Calculations on orthorhombic CaHfO$_{3}$ with PBEsol ΔSCF, scaled to measurement yield an estimated energy of Ce³⁺'s lowest 4f-5d absorption of 3.78 eV.